Within DFT (r2SCAN), CoPt₄ [I4/mmm] is found to have an incompressibility of 254 GPa. Zr₂Ti₂Co₂In₅ [P2/m] was studied in DFT (r2SCAN), where its incompressibility equals 100 GPa. Within DFT (r2SCAN), La₃ErO₆ [R3̄] is found to have an incompressibility of 127 GPa. Within DFT (r2SCAN), CrN [P-6m2] (no spin) is found to have an incompressibility of 384 GPa. As measured, CrN (Pnma) has a bulk modulus of 262 GPa (powder, 295 K, synchrotron XRD in a diamond-anvil cell). Within r2SCAN+U, FeAlW₂O₈ [P1̄] is found to have an incompressibility of 224 GPa. Within r2SCAN+rVV10, LiGa2AlTe3 [P2/c] is found to have an incompressibility of 39 GPa. Li₂Hf₃N₄ [Immm] was studied in DFT (r2SCAN), where its incompressibility equals 184 GPa. ordered Cd₀.₂₅Zn₀.₇₅Te₀.₇₅Se₀.₂₅ [Pmm2] was studied in MACE-MPA-0 (machine-learned potential), where its incompressibility equals 43 GPa. Hf₄MoC₄ [I4/m] was studied in DFT (r2SCAN), where its incompressibility equals 220 GPa. Within DFT (LDA), SrSe (strontium selenide) [P6₃/mmc] is found to have an incompressibility of 49 GPa. As measured, SrSe (Fm-3m) has a bulk modulus of 45 GPa. Within EAM (force field), W3Mo3Al2 [P-4m2] (remark: doubtful: it relaxed to a cell whose proportions differ from the given one's by over 8%) is found to have an incompressibility of 219 GPa. Rb₂CrO₄ (rubidium chromate) [Pnma] was studied in DFT (r2SCAN), where its incompressibility equals 28 GPa. Ba2Ca2Mg [I4/mmm] was studied in DFT (r2SCAN), where its incompressibility equals 15 GPa. Within DFT (PBEsol), Hf₃NbC₂N₂ [Cmmm] is found to have an incompressibility of 279 GPa. LiAlP₂S₆ [C2/c] was studied in r2SCAN+rVV10, where its incompressibility equals 26 GPa. Within DFT (r2SCAN), KLiSe [P4/nmm] is found to have an incompressibility of 26 GPa. Mn₂TiS₆ [C2/m] was studied in r2SCAN+rVV10, where its incompressibility equals 38 GPa. CoNi₂Be₃ [P3̄m1] was studied in DFT (r2SCAN), where its incompressibility equals 206 GPa. La₄MgNi [F4̄3m] was studied in DFT (r2SCAN), where its incompressibility equals 39 GPa. Within DFT (r2SCAN), RbInMo2O8 [P-3m1] is found to have an incompressibility of 32 GPa. ZnCo₃Fe₇GeO₁₆ [Cm] was studied in r2SCAN+U, where its incompressibility equals 178 GPa. ScSe (scandium monoselenide) [P6₃/mmc] was studied in DFT (PBEsol), where its incompressibility equals 91 GPa. LaInTeO₆ [P3̄1c] was studied in DFT (r2SCAN), where its incompressibility equals 133 GPa. La5SnBi4 [I4/m] was studied in r2SCAN+rVV10, where its incompressibility equals 52 GPa. MgSc₂S₃ [P3̄m1] was studied in DFT (r2SCAN), where its incompressibility equals 95 GPa. YCr₂Si₂C [P4/mmm] was studied in DFT (r2SCAN), where its incompressibility equals 154 GPa. Y₂Ga₂Te [R3̄m] was studied in DFT (r2SCAN), where its incompressibility equals 71 GPa. Within MACE-MPA-0 (machine-learned potential), Sc₄AsS₄ [I4/m] is found to have an incompressibility of 72 GPa. Within DFT (PBEsol), K₅Li₂Sr₂Te₃ [P3̄m1] is found to have an incompressibility of 9 GPa. Within DFT (r2SCAN), La₂NiAl₇ [I4₁md] is found to have an incompressibility of 81 GPa. alpha-lithium nitridoborate was studied in DFT (r2SCAN), where its incompressibility equals 75 GPa. BaGeF₆ (barium hexafluorogermanate) [R3̄m] was studied in DFT (r2SCAN), where its incompressibility equals 49 GPa.